Simulation summary

[DFT (PBEsol)] fcc neptunium dihydride, ε_biax = +2.4% in the (001) plane, all other strains zero (remark: not the ground state): calculated band gap E_g = 0.00 eV
[hybrid DFT (HSE06)] Li2ReO3 [R-3c]: calculated band gap E_g = 2.54 eV
[hybrid DFT (HSE06)] Cl5 Fr3 Mn1 [I4/mcm]: calculated band gap E_g = 5.27 eV
[hybrid DFT (HSE06)] CaN [C2/m]: calculated band gap E_g = 1.28 eV
[hybrid DFT (HSE06)] Al6 As1 P3 Sb2 [P3m1]: calculated band gap E_g = 0.79 eV
[DFT (r2SCAN)] Ba2 Ge1 [Fm-3m]: calculated band gap E_g = 0.17 eV
[DFT (r2SCAN)] SrCu2AlSi [Imm2]: calculated band gap E_g = 0.00 eV
[DFT (LDA)] Ag1 Co1 In1 Sb1 [Pmn21]: calculated band gap E_g = 0.00 eV
[HISS] Ti2Sn3S4Se6 [Cm], sheet, 1 layer: calculated band gap E_g = 1.34 eV
[DFT (r2SCAN)] Ca1 Mg1 N1 O3 P1 [Pnma]: calculated band gap E_g = 4.69 eV
[HSE06+D3] C24H15F6O8BiS8 [P-1]: calculated band gap E_g = 0.88 eV
[GW (G0W0@r2SCAN)] Sr3BiN [Pm-3m]: calculated band gap E_g = 1.09 eV; vs expt.: optical gap 0.89 eV (at an unstated temperature, by diffuse reflectance, on a powder)
[hybrid DFT (HSE06)] sodium pyrosilicate [P2/c], -1% (001) biaxial strain: calculated band gap E_g = 4.99 eV
[hybrid DFT (HSE06)] titanyl sulfate [Pnma]: calculated band gap E_g = 3.71 eV
[DD-r2SCANH with spin-orbit coupling] Os4ZnAl6Si [P21]: calculated band gap E_g = 0.90 eV
[DFT (r2SCAN)] Ge2 Si1 Ti3 [Pnma]: calculated band gap E_g = 0.00 eV